Calculated properties

C2 K2 O4 (Pbam) by r²SCAN → calculated energy gap 3.15 eV
rhombohedral BaTiO3, under 7.5 GPa pressure by rigid-ion Morse (force field) (remark: doubtful) → cell volume per atom 12.3 Å³ per atom; vs lab value: BaTiO3 (R3m) at ambient pressure: volume 12.84 Å³/atom (diffraction)
rocksalt CaS (Fm-3m), biaxial ε∥ = +0.8%, (111) plane by PET-OMat-S (machine-learned potential) → cell volume per atom 23.6 Å³ per atom; vs lab value: unstrained CaS (Fm-3m): volume 23.03 Å³/atom (diffraction)
Cr1 Ra1 Se3 (Pnma) by PBEsol → calculated energy gap 0.00 eV
GaAl2BN4 (I-42m), +1.6% biaxial strain in the (100) plane by PBEsol → me* 0.39 m₀
Cr1 Ge1 (C2/m) by r²SCAN → maximum magnetic moment on an individual atom 2.73 μ_B, magnetisation μ0M 0.00 T, Fermi-level spin polarization magnitude 0.0 %, FM stabilisation energy against the most favourable competing order -232.5 meV per magnetic atom
Al1 F4 Rb1 (P4/mbm) by diffusion Monte Carlo on cohesion (with LDA's fixed nodes, against r2SCAN) → change in cohesive energy on going from DFT to diffusion QMC 0.04 eV/atom
F3 Ga1 Mg1 (Pm-3m) by rev-vdW-DF2 → ΔEf -2.84 eV/atom
Bi1 Br1 O2 Ra1 (Cmcm) by r2SCAN+rVV10, under hydrostatic pressure → bulk modulus B under hydrostatic conditions 36 GPa
Ba2AgO3 (Immm) by r²SCAN → magnetization M 0.00 μB per atom
Sb2 Te3 (Pnma), atomically thin sheet, 1L by PBE+D3(BJ) → cleavage energy Ecl 0.45 J/m²
F6 Fe2 Ni1 (C2/m), double counting: following, kelvin: 600 by PBEsol+DMFT at 600 K → share of the density of states projected onto magnetic ions at the poorer gap edge in dynamical mean-field theory (0 if there is no gap or a wide band sets it) 88 %